Calculated properties

HSE06+D3 run on CCl2F2 (Fdd2), under 3 GPa finished: a-axis length = 9.729 angstrom, length of lattice vector b = 14.15 angstrom, unit cell dimension c = 4.817 angstrom, calculated density = 2.422 g/cm³, mean nearest-neighbor separation = 1.497 angstrom, minimum first-shell distance around Cl = 1.729 angstrom [measured: CCl2F2 (Fdd2): a = 10.168, b = 14.964, c = 5.1 Å (1.5 K, powder neutron diffraction, on the paper's own axes)]
r²SCAN run on ZrTiCo2Cu2In2 (P-4m2) finished: a-axis length = 4.378 angstrom, unit cell dimension c = 6.247 angstrom, calculated density = 8.512 g/cm³, mean nearest-neighbor separation = 2.660 angstrom, minimum first-shell distance around In = 2.631 angstrom, maximum distance from In to its first-shell neighbors = 3.123 angstrom
r²SCAN run on SrPd4In6 (I-42m), substitutional Ag on the Pd site (Ag_Pd), 1/12 substitution finished: a-axis length = 7.058 angstrom, unit cell dimension c = 10.01 angstrom, average of the 8 shortest interatomic distances from the doping site = 2.856 angstrom, relative change in mean atomic volume = 0.624 %
r²SCAN run on Fe8RuSi15 (I4mm) finished: a-axis length = 7.560 angstrom, unit cell dimension c = 10.37 angstrom
GGA-PBEsol run on YB6 (Pm-3m), substitutional Pd on the Y site (Pd_Y), 1/4 substitution finished: a-axis length = 4.120 angstrom, average of the 24 shortest interatomic distances from the doping site = 3.084 angstrom, relative change in mean atomic volume = 3.112 %
r²SCAN run on FrCrN2 (Fd-3m) finished: a-axis length = 8.219 angstrom
r²SCAN run on RhPt3 (Pm-3m) finished: a-axis length = 3.906 angstrom, calculated density = 19.18 g/cm³, mean nearest-neighbor separation = 2.762 angstrom, minimum first-shell distance around Pt = 2.762 angstrom, maximum distance from Pt to its first-shell neighbors = 2.762 angstrom
BEEF-vdW run on orthorhombic Ba2SiO4 finished: a-axis length = 7.581 angstrom, length of lattice vector b = 5.882 angstrom, unit cell dimension c = 10.417 angstrom [measured: a = 7.507, b = 5.811, c = 10.22 Å (powder XRD, on the paper's own axes)]
HSE run on SrZrO3 (Pnma), +1% biaxial strain in the (100) plane finished: a-axis length = 5.784 angstrom, length of lattice vector b = 8.273 angstrom, unit cell dimension c = 5.837 angstrom, calculated density = 5.395 g/cm³, mean nearest-neighbor separation = 2.190 angstrom, minimum first-shell distance around Sr = 2.550 angstrom [measured: SrZrO3 (Pnma): a = 5.811, b = 8.196, c = 5.791 Å (diffraction, on the paper's own axes); unstrained SrZrO3 (Pnma): density 5.45 g/cm³]
GGA-PBEsol run on MgCd2S3 (Immm) finished: a-axis length = 3.777 angstrom, length of lattice vector b = 5.340 angstrom, unit cell dimension c = 11.33 angstrom, calculated density = 5.017 g/cm³, mean nearest-neighbor separation = 2.646 angstrom
GGA-PBEsol run on MgMnHfSe4 (Imma) finished: a-axis length = 7.682 angstrom, length of lattice vector b = 7.718 angstrom, unit cell dimension c = 11.21 angstrom
HSE run on chalcopyrite ZnSiAs2 (I-42d) finished: a-axis length = 5.631 angstrom, unit cell dimension c = 10.93 angstrom [measured: a = 5.61, c = 10.88 Å (chalcopyrite, 298 K)]
r²SCAN run on Hf2NiGa3 (R-3m) finished: a-axis length = 5.175 angstrom, unit cell dimension c = 12.18 angstrom, calculated density = 11.01 g/cm³, mean nearest-neighbor separation = 2.655 angstrom, average nearest-neighbor distance around Hf (CN = 16) = 3.029 angstrom
HSE run on GaB4As3PSb (P1), under 3 GPa finished: a-axis length = 4.972 angstrom, length of lattice vector b = 6.038 angstrom, unit cell dimension c = 6.051 angstrom, calculated density = 5.378 g/cm³, mean nearest-neighbor separation = 2.067 angstrom, minimum first-shell distance around B = 1.965 angstrom
r²SCAN+rVV10 run on MoS3 (Pnma), +1.2% (001) biaxial strain finished: a-axis length = 15.10 angstrom, length of lattice vector b = 4.472 angstrom, unit cell dimension c = 5.867 angstrom, calculated density = 3.221 g/cm³, mean nearest-neighbor separation = 2.186 angstrom, minimum first-shell distance around S = 2.102 angstrom
HSEsol run on CsB3O5 (P212121) finished: a-axis length = 5.847 angstrom, length of lattice vector b = 8.375 angstrom, unit cell dimension c = 9.868 angstrom [measured: a = 6.213, b = 8.521, c = 9.17 Å (diffraction, on the paper's own axes)]
GGA-PBEsol run on DyPdBi (F-43m) finished: a-axis length = 6.648 angstrom [measured: a = 6.63 Å (half-Heusler, MgAgAs-type (C1b), powder X-ray diffraction)]
GGA-PBEsol run on U4Ir4TlIn (P4/m), +0.75% (001) biaxial strain finished: a-axis length = 7.709 angstrom, unit cell dimension c = 3.399 angstrom, calculated density = 16.77 g/cm³, mean nearest-neighbor separation = 2.808 angstrom, minimum first-shell distance around In = 2.975 angstrom, maximum distance from In to its first-shell neighbors = 3.399 angstrom
r²SCAN run on ZrRh5Si (P4/mmm) finished: a-axis length = 3.975 angstrom, unit cell dimension c = 6.607 angstrom
revPBE+D3 run on magnesite (MgCO3) finished: a-axis length = 4.673 angstrom, unit cell dimension c = 15.041 angstrom [measured: a = 4.633, c = 15.016 Å (magnesite, synthetic)]
rVV10 run on 2H-WSe2 (P63/mmc) finished: a-axis length = 3.357 angstrom, unit cell dimension c = 13.206 angstrom [measured: a = 3.282, c = 12.96 Å (2H hexagonal, quoted from earlier work)]
r²SCAN run on TiRu2RhAl2 (P4mm) finished: a-axis length = 3.028 angstrom, unit cell dimension c = 8.967 angstrom, calculated density = 8.220 g/cm³, mean nearest-neighbor separation = 2.585 angstrom, average nearest-neighbor distance around Ti (CN = 14) = 2.801 angstrom
r²SCAN run on Sc3TiPd4 (I4/mmm), -2% biaxial strain in the (001) plane finished: a-axis length = 4.536 angstrom, unit cell dimension c = 13.38 angstrom, calculated density = 7.340 g/cm³, mean nearest-neighbor separation = 2.789 angstrom, minimum first-shell distance around Pd = 2.766 angstrom, maximum distance from Pd to its first-shell neighbors = 3.523 angstrom
BEEF-vdW run on sigma-Ta2Al (P42/mnm) finished: a-axis length = 9.941 angstrom, unit cell dimension c = 5.221 angstrom [measured: a = 9.828, c = 5.232 Å (Nb2Al type)]